AgIn5S8 [F-43m, cubic]; HSE06 hybrid DFT; calculated electronic band gap 0.9 eV; vs experiment: AgIn5S8 (alloy, Fd-3m): band gap 1.9 eV (20 K, optical absorption edge)
copper indium telluride [Pmn2_1, orthorhombic]; DFT (PBEsol); calculated electronic band gap 0.0 eV; vs experiment: CuInTe2 (chalcopyrite, I-42d): band gap 0.96 eV (300 K)
IrRhCdPb [F-43m], on the lattice of IrRhCdGa; DFT (PBEsol); calculated electronic band gap 0.0 eV
Pt3TeO8 [P6_3mc, hexagonal]; HSE06 hybrid DFT; calculated electronic band gap 1.3 eV
MgZnSe2 [R3m, rhombohedral], +2.4% biaxial strain in the (10-10) plane, other dimensions held; SCAN; calculated electronic band gap 1.9 eV
RbLiSnF6 [P312, trigonal]; HSE06 hybrid DFT; calculated electronic band gap 7.9 eV
SrGeTeO6 [P312]; HSE12s; calculated electronic band gap 5.6 eV
HgHfSe2 [R-3m, rhombohedral]; HSE06 hybrid DFT; calculated electronic band gap 0.8 eV
delafossite silver aluminum oxide [R-3m, rhombohedral], -0.8% biaxial strain in the (0001) plane; rVV10; calculated electronic band gap 1.4 eV; vs experiment: unstrained AgAlO2 (3-layer polytype, R-3m): band gap 3.2 eV (powder, diffuse reflectance)
germanium carbide [P3m1, trigonal], at 10 GPa; DFT-LDA; calculated electronic band gap 1.9 eV
C4H14ClErO9 [C2/c]; HSE06 hybrid DFT (remark: 4f levels left out); calculated electronic band gap 7.0 eV
HgGe2O5 [C2/c]; HSE06 hybrid DFT; calculated electronic band gap 2.6 eV
Rh3PdSi2 [Pmc2_1, orthorhombic]; r2SCAN meta-GGA; calculated electronic band gap 0.0 eV
monoclinic arsenic(III) telluride, -2% biaxial strain in the (001) plane; rVV10; calculated electronic band gap 0.2 eV; vs experiment: unstrained As2Te3 (monoclinic, C2/m): band gap 1.0 eV (0 K)
ScAl3Ge3 [R-3, rhombohedral]; r2SCAN meta-GGA; calculated electronic band gap 0.0 eV
Sn6GeF16 [C2/c]; HSE06 hybrid DFT; calculated electronic band gap 4.7 eV
SbAsTe3 [Pnma, orthorhombic], 2D slab, 3 layers; sX-LDA; calculated electronic band gap 0.7 eV
Nb6SI9 [P-1, triclinic]; r²SCAN+rVV10; calculated electronic band gap 0.6 eV
Ta4Nb3W [P4/mmm, tetragonal], +1.6% uniaxial strain along [100]; HSE06 hybrid DFT; calculated electronic band gap 0.0 eV
C14H8AgN5 [C2/c, monoclinic]; r²SCAN+rVV10; calculated electronic band gap 1.7 eV
Sn3SbSe6 [P2_1/m, monoclinic]; r²SCAN+rVV10; calculated electronic band gap 0.0 eV
In2GaAlAs4 [I-4, tetragonal]; HSE06 hybrid DFT; calculated electronic band gap 1.2 eV
LiSnI3 [Cmc2_1, orthorhombic]; r²SCAN+rVV10; calculated electronic band gap 2.4 eV
Al2SnIBr5 [P1]; evGW0@r²SCAN (remark: doubtful: the step to a band edge, which was taken from another method's bands, may not hold here); calculated electronic band gap 4.2 eV